Computed values

With r2SCAN+rVV10, we obtain for ScBiSe3 (P2_1/m, No. 11) a shear modulus G of 19.7 GPa, an elastic modulus (E) of 50.3 GPa, a ν of 0.28, a mass density of 5.95 g cm⁻³, a B of 34.6 GPa and a universal elastic anisotropy index of 1.1. With DFT (r2SCAN), we obtain for InCu3La3 (Cmcm, No. 63) a reflectance at a wavelength of 450 nm of 51 %, a reflectance at a wavelength of 550 nm of 62 %, a reflectance at a wavelength of 633 nm of 63 % and a reflectance at a wavelength of 650 nm of 64 %. Calculations on mobile holes (h⁺) in GeSe2O6 (P2_1/c, No. 14) with r2SCAN+SOC (remark: The holes are so heavy that they may hop rather than move in bands, which the calculation assumes) yield a highest power factor normalised by the relaxation time at 300 K of 13 ×10¹⁰ W/(m K² s), a highest power factor normalised by the relaxation time at 600 K of 16 ×10¹⁰ W/(m K² s) and a highest power factor normalised by the relaxation time at 900 K of 16 ×10¹⁰ W/(m K² s). With hybrid DFT (HSE06), we obtain for mobile holes (h⁺) in PrOBr (P4/nmm, No. 129) a highest power factor normalised by the relaxation time at 300 K of 33 ×10¹⁰ W/(m K² s), a highest power factor normalised by the relaxation time at 600 K of 64 ×10¹⁰ W/(m K² s) and a highest power factor normalised by the relaxation time at 900 K of 85 ×10¹⁰ W/(m K² s). Calculations on amorphous Si59Mg33Al8 oxide with r2SCAN+rVV10 (remark: a learned potential made the glass) yield an average Al Born effective charge Z* of 2.70 e, an average Mg Born effective charge Z* of 2.05 e, an average O Born effective charge Z* of -1.67 e and an average Si Born effective charge Z* of 3.11 e. With DFT (r2SCAN), we obtain for SnCuP2 (I-42d, No. 122) an electric field gradient V_zz at Cu of -0.01 ×10²¹ V/m², an electric field gradient V_zz at Sn of 0.26 ×10²¹ V/m², an EFG asymmetry parameter η at the Sn site of 0.00, an electric field gradient V_zz at P of -5.50 ×10²¹ V/m² and an EFG asymmetry parameter η at the P site of 0.59. With hybrid DFT (HSE06), we obtain for AlNb (P4/mmm, No. 123) a calculated band gap of 0.0 eV. With r2SCAN+D3(BJ), we obtain for InTe (Cm) a volume per atom of 36 Å^3/atom. In experiments on InTe (Fm-3m), the volume is 29.22 Å³/atom (diffraction). Calculations on PdIrCo2 (P4/mmm, No. 123) with DFT (r2SCAN) yield an electron occupation of the 3d subshell per cobalt atom of 7.6, a centre of gravity of the occupied Co 3d states with respect to the Fermi energy of -2.96 eV, an electron occupation of the 5d subshell per iridium atom of 8.1, a centre of gravity of the occupied Ir 5d states with respect to the Fermi energy of -3.40 eV, an electron occupation of the 4d subshell per palladium atom of 9.3 and a centre of gravity of the occupied Pd 4d states with respect to the Fermi energy of -3.35 eV. Calculations on Al15CoSb12As4 (R3m, No. 160) with hybrid DFT (HSE06) yield a calculated band gap of 0.0 eV. Calculations on MgB9N (0001) [R-3m] with an YMg (111) [Pm-3m] overlayer with r2SCAN+rVV10 yield a shortest nearest-neighbour distance across the interface of 2.40 Å and an interfacial dipole energy of -0.93 eV. With PBE0, we obtain for Hf on Si's site next to interstitial Cu in alpha-quartz SiO2 (P3221) (remark: the host may rearrange around Hf_Si–Cu_i(-1)) an E(+/-) - E_VBM of 5.90 eV. With optB86b-vdW, we obtain for Cd3Sn2SSe4 (Imm2, No. 44) an electron effective mass of 0.34 m_0. With r2SCAN with HSE06 band edges, we obtain for substitutional Sn on the Bi site (Sn_Bi) in Nb3Bi7O18 (P1, No. 1) (at (0.91, 0.71, 0.41) on Wyckoff site 1a, growth optimized to form this defect) a formation energy with the Fermi level at midgap of 1.60 eV. Calculations on substitutional P on the Si site (P_Si) (site 1 of 8) in GeSi8C (R3m, No. 160) (1 out of 32) with TPSS yield a DOS near E_F (about ±0.4 eV) of 0.080 states/eV per atom. Calculations on GaRh4As (Pmc2_1, No. 26) with DFT (r2SCAN) yield an electron occupation of the 4d subshell per rhodium atom of 8.3, a centre of gravity of the occupied Rh 4d states with respect to the Fermi energy of -2.68 eV, an electron occupation of the 4s subshell per gallium atom of 1.1, a centre of gravity of the occupied Ga 4s states with respect to the Fermi energy of -7.45 eV, an electron occupation of the 4p subshell per gallium atom of 2.1 and a centre of gravity of the occupied Ga 4p states with respect to the Fermi energy of -3.90 eV. Calculations on NiHgF2 (Fdd2, No. 43) with hybrid DFT (HSE06) yield a maximum absolute site-projected moment within Ni spheres of 1.70 μB. With r2SCAN+U, we obtain for K5V3F14 (Cccm) an average partial charge on potassium by Bader partitioning of 0.90 e, an average partial charge on vanadium by Bader partitioning of 2.12 e and an average partial charge on fluorine by Bader partitioning of -0.78 e. With DFT (r2SCAN), we obtain for ordered LaIn0.5Ga0.5O3 (P2_1/c, No. 14) (T = 300 K) a grain-interior phonon thermal conductivity parallel to a at 100 nm grain size of 3.1 W/m·K, an intragrain lattice thermal conductivity along b for a grain size of 100 nm of 2.7 W/m·K and a lattice thermal conductivity along the c axis within a single 100 nm grain of 3.1 W/m·K. With r2SCAN with HSE06 band edges, we obtain for a PdSn3/F-terminated diamond (111) Schottky junction (remark: this method failed its lab check) an n-type SBH of 0.89 eV and a p-type SBH of 4.41 eV. With DFT (r2SCAN), we obtain for CaO2 (I4/mmm) a Δa/a (%) per 1% ΔV/V of 0.13 and a percent change in lattice parameter c per 1% change in volume of 0.75. With DFT (r2SCAN), we obtain for NbLuN2 (P6_3/mmc, No. 194) an energy separation ΔE to the next valence band of 0.48 eV. With PET-OMat-S (machine-learned potential), we obtain for ordered AlP0.25Sb0.75 (P3m1, No. 156) (remark: without LO-TO splitting) a highest Γ-point phonon frequency of 403 cm⁻¹. With DFT (r2SCAN), we obtain for Cu3V2O11 (C2/m, No. 12) a valence band effective density of states N_v at 300 K of 3.6e+20 per cm³, an E(VB) − E(VB−1) in the spin channel of the valence-band maximum of 0.43 eV and an energy separation between the spin-up and spin-down valence-band maxima of 0.00 eV.